Calculated properties

SevenNet-0 (machine-learned potential) gives HfPb4O6 (R-3c, #167) a lowest zone-centre optic mode frequency (negative when imaginary) of -92.46 cm-1.
r2SCAN predicts that Li2NaAs (P6_3/mmc, #194) has a density of 2.40 g/cm³, an energy relative to competing phases of 89 meV/atom and a cohesive energy of 2.42 eV/atom.
r²SCAN+rVV10 gives Ba2HgPb (Fm-3m) a cell volume per atom of 37.2 A^3/atom.
r²SCAN+rVV10 predicts that Hg2Pd (P4/mmm, #123) has a density of 12.90 g/cm³, an energy relative to competing phases of 4 meV/atom, a cohesive energy of 2.16 eV/atom and a total density of states (TDOS) at EF of 0.43 per eV per atom.
r²SCAN+rVV10 gives AgBI4 (Aea2, #41) a calculated smallest direct gap of 2.64 eV.
r2SCAN gives Li4Mn2Sb3 (Cmc21) a formation enthalpy of -0.48 eV/atom.
r²SCAN+D4 predicts that Al2BiI7 (P2_1/m, #11) has a cell volume per atom of 43.5 A^3/atom.
In experiments on Hf (P63/mmc) at ambient pressure, the band gap is 0 eV (a metal, no gap). MS2 gives alpha-hafnium (under 3 GPa pressure) a calculated band gap Eg of 0.00 eV.
r²SCAN+rVV10, harmonic predicts that PaOF3 (Cm, #8) has a r2SCAN frequency of the lowest optical mode at Γ (negative values denote imaginary frequencies) of 70 cm-1, a r2SCAN frequency of the highest-lying Γ phonon before the LO-TO correction of 431 cm-1, a lowest r2SCAN phonon frequency at zone-boundary points q = G/2 (negative if imaginary) of -66 cm-1, a frequency of the leading phonon instability in r²SCAN (negative, 0 if no mode is unstable) of -66 cm-1 and a highest phonon frequency calculated with r2SCAN of 825 cm-1.
PET-OMAD-S (machine-learned potential) predicts that HgSrO2 (R-3m, #166) (remark: without LO-TO splitting) has a top zone-centre optical mode of 646 cm-1.
rev-vdW-DF2 gives PbCaBr4 (P2_1/c, #14) a density of 4.55 g/cm³ and an energy relative to competing phases of 27 meV/atom.
r2SCAN gives NbReSi (P-62m) a density of 11.45 g/cm³, an energy relative to competing phases of 9 meV/atom, a cohesive energy of 6.78 eV/atom and a total density of states (TDOS) at EF of 0.70 per eV per atom.